Calculated properties

MnFe₂CoP₂ (Pmc2₁, no. 26) was studied in r²SCAN, where its mean Bader basin volume (Mn) equals 9.7 Å³, its mean Bader basin volume (Fe) equals 10.0 Å³, its mean Bader basin volume (Co) equals 10.0 Å³ and its mean Bader basin volume (P) equals 13.7 Å³.

C₁₁H₈Br₃HgN₃O (C2/m, no. 12) was studied in r²SCAN+rVV10, where its electron mass (at 3° from a) equals 2.6 m_e, its electron mass (along b) equals 3.0 m_e and its electron mass (at 3° from the normal to the ab plane) equals 20 m_e.

Hf₂Sn (I4/mmm, no. 139) was studied in GGA-PBEsol, where its density of states within about 0.2 eV of the Fermi level equals 0.509 states/eV per atom, its mean Fermi velocity equals 3.314 10⁵ m/s, its shear modulus (Hill average) equals 50.96 GPa, its Young's modulus (Hill average) equals 134.3 GPa, its elastic constant C11 equals 155.9 GPa and its elastic constant C12 equals 131.6 GPa.

CdFe₂I₈ (C2/m, no. 12) was studied in r²SCAN+U+rVV10, where its mean electron effective mass equals 4.40 electron masses.

Within r²SCAN, TiRu₂Al₂ (I4/mmm, no. 139) is found to have a net magnetic moment of 0.00 μB per atom.

Within r²SCAN+U, MgInPuCl₆ (P3̄1c, no. 163) is found to have a site moments (Pu) of 4.72 μB.

Within r²SCAN, BaPd (Pnma) is found to have an absorption of a small sphere in water (400 to 700 nm) of 18 μm²/μm³ and an absorption of a small sphere in water (700 to 1350 nm) of 7.0 μm²/μm³.

Within r²SCAN with spin–orbit coupling, KAlS2 (C2/c) is found to have a r2SCAN gap with the coupling of 4.13 eV.

Within r²SCAN, Ti₃TaNb₂Ru₆ (P3̄m1, no. 164) is found to have a density of states within about 0.4 eV of the Fermi level of 1.067 states/eV per atom.

CB electrons in Zn₂SiO₄ (I4̄2m, no. 121) was studied in HSE06 with spin–orbit coupling, where its Seebeck coefficient at 300 K (doping 1e+18 per cm³) equals -369 μV/K, its Seebeck coefficient at 300 K (doping 1e+19 per cm³) equals -182 μV/K and its Seebeck coefficient at 300 K (doping 1e+20 per cm³) equals -53 μV/K.

Rb₂PuCl₅ (Pnma, no. 62) was studied in r²SCAN+U, where its volume equals 30.2 Å³ per atom. When Rb2PuCl5 (Pnma) is measured, the volume is 29.81 Å³/atom (diffraction).

Within rev-vdW-DF2, ZrW2S5Se (Cm) (+0.75% biaxial strain in the (001) plane) is found to have a volume of 20.3 Å³ per atom.

Within r²SCAN+rVV10, K3GdP2 (Ibam) is found to have an energy above hull of 57 meV/atom, a cohesive energy of 3.14 eV/atom and a density of 2.71 g/cm³.

Within HISS, a neutral Sn-on-Pt antisite in PtPdSn4 (P4/mmm) (24-atom cell) is found to have a density of states within about 0.4 eV of the Fermi level of 0.329 states/eV per atom.

Within r²SCAN, Cs3Ca2PuO6 (C2/m) is found to have a mean electron effective mass of 9.80 electron masses.

Within r²SCAN, the (001) facet of Ti₅GeSi₂ (I4/mcm, no. 140) is found to have a surface energy of 2.01 J/m².

Ca2Ni3CuGe2 (P3m1) was studied in HSE, where its volume equals 17.8 Å³ per atom.

YAg2Sb2 (Cmcm) was studied in r²SCAN, where its electrons per atom (filled shells, Sb 5p) equals 3.6 and its band centre from the Fermi level (filled shells, Sb 5p) equals -2.97 eV.

Within r²SCAN, IrSn₃S (C2/c, no. 15) is found to have an energy above hull of 15 meV/atom, a cohesive energy of 4.33 eV/atom, a density of 8.09 g/cm³ and a formation energy with spin-orbit coupling of -0.351 eV/atom.

PbVF₆ (R3̄, no. 148) was studied in GGA-PBEsol, where its net magnetic moment equals 0.12 μB per atom.

Within r²SCAN, NbNiCuZn (P4mm, no. 99) is found to have a shear modulus of 61.1 GPa, a Young's modulus of 163 GPa, a Poisson ratio of 0.34, a density of 8.81 g/cm³, a hydrostatic bulk modulus of 168 GPa and a universal anisotropy index of 2.3.

NbIrZn (P6̄2m, no. 189) was studied in r²SCAN, where its formation energy equals -0.47 eV per atom.

Within LDA (VWN), YCo₂Ga₂ (I4/mmm, no. 139) is found to have a calculated band gap of 0.00 eV.

RbMnHfF7 (Cmcm) was studied in r²SCAN+U, where its electron density of states mass equals 0.57 m_e, its effective density of conduction states at 300 K equals 1.1e+19 per cm³, its distance to the next conduction band of its spin equals 0.29 eV, its hole density of states mass equals 31 m_e, its effective density of valence states at 300 K equals 4.3e+21 per cm³ and its distance to the next valence band of its spin equals 0.00 eV.